Simulation summary

crystal; symmetry; case; theory; volume [Å³/atom]; measured
Y2GeBrCl; C2/m; -; HSE06+D3(BJ); 26.6; -
SrCaNI; P-3m1; -; rev-vdW-DF2; 24.5; -
ZnSn0.5Ge0.5As2; I-42d; randomly substituted solid solution; r2SCAN+rVV10; 23.6; -
SrMg30ZnO32; P4/mmm; -; DFT-r2SCAN; 9.6; -
Sn5SiC2; R3m; -; DFT-r2SCAN; 22.8; -
Ag2CS3; P2_1/m; -; r2SCAN+D3(BJ); 20.0; -
Hf2Mo; Cmcm; -; HSEsol+SOC; 19.4; -
Pd2AlCu; P4/mmm; 1 + 1 superlattice; rev-vdW-DF2; 13.7; -
CrIr5; C2/m; -; DFT-r2SCAN; 14.0; -
Au5Ag4Bi; P3m1; -; DFT-PBEsol; 20.4; -
Y3SbO7; P-1; -; DFT-r2SCAN; 13.2; -
C6H6MnN4S2; P2_1/c; -; r2SCAN+rVV10; 13.0; volume 13.77 Å³/atom (113 K, diffraction)
Zr2WO7; P2_1; -; r2SCAN+rVV10; 12.0; -
Sr6NiPd; P-31c; -; DFT-r2SCAN; 42.4; -
WRh2Pt4; C2/m; -; DFT-r2SCAN; 14.8; -
C-type Pr2O3; -; -; DFT-r2SCAN; 17.9; Pr2O3 (P321): volume 15.40 Å³/atom (diffraction)
Mg2ZnPb3Se3Te3; P31m; -; DFT-PBEsol; 30.1; -
CsBeAsO4; Pna21; -; DFT-r2SCAN; 15.4; volume 15.20 Å³/atom (293 K, diffraction)
CaHfO3; R-3; -; DFT-r2SCAN; 13.5; -
Y2ScGa2; P4/mbm; -; DFT-r2SCAN; 23.8; -
Sc2TeSe2; Immm; -; HSE06+D3; 25.2; -
GeSi5; P2/c; +1% biaxial strain in the (001) plane; Tersoff (force field); 20.6; -
CaMgAu2; P4/mmm; -; DFT-HSE06; 21.0; -
LuGaF6; R-3; -; WC; 14.1; -